Computed values

Li3Ac2InPb4 (space group P-4m2) was studied in r²SCAN, where its perceptual lightness L* equals 79, its a* (CIELAB colour) equals -2, its b* coordinate in CIELAB colour space equals -2 and its C* value in CIELAB color space equals 3.
Within r2SCAN+rVV10, RbK2OI (space group P4/mmm) is found to have a d_NN(K–O) of 2.63 Å, a d_NN(Rb–O) of 2.76 Å and a d_NN(Rb–I) of 3.73 Å.
YRhAl (space group Pnma) was studied in r²SCAN, where its 4d-projected local density of states at the Fermi level per eV per yttrium atom equals 0.64, its 4d-projected local density of states at the Fermi level per eV per rhodium atom equals 0.35 and its 3p-projected local density of states at the Fermi level per eV per aluminum atom equals 0.48.
In the lab, La2ZnTiO6 (P21/c) shows a band gap of 3.9 eV (powder, diffuse reflectance). La2ZnTiO6 (space group R-3) was studied in HSE06, where its theoretical lowest direct band-gap energy E_dir equals 4.922 eV.
Within r²SCAN, Zr2Rh5In (space group Pbam) is found to have a 4d orbital population per Zr atom (occupied states) of 2.9, an occupied Zr 4d band centre relative to E_F of -2.89 eV, a 4d orbital population per Rh atom (occupied states) of 8.3, an occupied Rh 4d band centre relative to E_F of -2.47 eV, a 5s orbital population per In atom (occupied states) of 1.1 and an occupied In 5s band centre relative to E_F of -6.62 eV.
In experiments on Bi4Ge3O12 (I-43d), the C11 is 115.8 GPa (single crystal, 298 K) and the C12 is 27 GPa (single crystal, 298 K). Within RPBE, Bi4Ge3O12 (space group I-43d) is found to have an aggregate shear modulus of 34.5 GPa, an E (polycrystalline average) of 76.8 GPa, a polycrystalline Poisson's ratio ν of 0.115, a single-crystal elastic constant C11 of 78.8 GPa, a single-crystal elastic constant C12 of 10.5 GPa and a single-crystal elastic constant C13 of 10.5 GPa.
Within r2SCAN with HSE06 band edges, a Co-on-Mg substitution in wolframite-type MgMoO4 (space group P2/c) (remark: further charges may be stable) is found to have an E_ZPL (electron capture, initial charge +1) of 2.07 eV, a Franck-Condon shift d_FC for capture of an electron by a center of charge +1 of 0.69 eV, a ⟨ħω⟩ (e⁻ capture, initial q = +1) of 70 meV, a S (Huang–Rhys, lower bound) for e⁻ capture at q = +1 of 9.7 and a photoluminescence peak energy for radiative recombination of a conduction-band electron with the defect in charge state +1 of 1.38 eV.
Ca2AgIrO6 (space group P1) was studied in r²SCAN, where its theoretical band gap equals 0.4 eV.